Task: estimate the DFT-r2SCAN result for the (311) surface of LiFeIr2 [Fm-3m].
Answer: work function 4.26 eV

Task: estimate the DFT-r2SCAN result for the (110) surface plane of Sc5Te2 (scandium telluride) [Cmcm, #63] (terminated by Te over Sc, Sc and Te).
Answer: work function 3.35 eV

Task: estimate the DFT-r2SCAN result for the (111) surface plane of MgPd2Cu intermetallic [Fm-3m, #225] (terminated by half a plane of Mg over Pd).
Answer: work function 3.74 eV

Q: What does DFT-r2SCAN give for the (0001) surface of Mg2NiCu3 [R-3m] (ending in half a plane of Mg over Ni)?
A: The work function is 3.84 eV.

Task: estimate the DFT-r2SCAN result for a L21 Rh2MnGe(110) slab.
Answer: work function 4.68 eV

Task: estimate the DFT-r2SCAN result for a cubic BiMn7O12(100) slab (terminated by 2 O over 2 O and 4 Mn).
Answer: work function 5.43 eV

Q: What does DFT-r2SCAN give for a beta-Mn-type Mo3Al2C(111) slab (terminated by Al over Mo3C)?
A: The work function is 4.02 eV.

Task: estimate the DFT-PBEsol result for a slab model of the (0001) surface of Hf2Se (hafnium selenide) (ca. 12 Å thick, outermost hafnium exchanged for tin) (remark: doubtful).
Answer: work function 3.35 eV

Task: estimate the DFT-r2SCAN result for the (100) surface plane of Y3InO (yttrium indium oxide) [Pm-3m, #221] (terminated by YIn over Y2O).
Answer: work function 2.95 eV

Task: estimate the DFT-r2SCAN result for the (110) surface of Nb5GaSb2 [I4/mcm] (ending in 2 Nb over Sb).
Answer: work function 3.93 eV

Measurements on Y (P63/mmc) find a work function of 3.1 eV (photoelectric measurement).
Task: estimate the DFT-r2SCAN result for a hcp Y(0001) slab [P6_3/mmc, #194] (terminated by Y over Y).
Answer: work function 3.53 eV

Q: What does DFT-r2SCAN give for the (001) surface plane of V4MoFe intermetallic [P4/mmm, #123] (terminated by Mo over V)?
A: The work function is 3.93 eV.

Task: estimate the r2SCAN+U result for the (001) surface plane of Ti15TaO32 (titanium tantalum oxide) [P-4m2, #115] (terminated by 4 O over Ti3Ta).
Answer: work function 3.54 eV

Q: What does DFT-r2SCAN give for the (111) surface of HfSb [P213] (ending in half a plane of Sb over Hf)?
A: The work function is 4.06 eV.

Q: What does DFT-PBEsol give for a Ge5Si3C2(100) slab [Imm2, #44] (film thickness 7.2 Å)?
A: The work function is 4.55 eV.

Task: estimate the DFT-r2SCAN result for the (100) surface of Ta3Zn2N [P4132] (ending in TaN over Zn).
Answer: work function 3.99 eV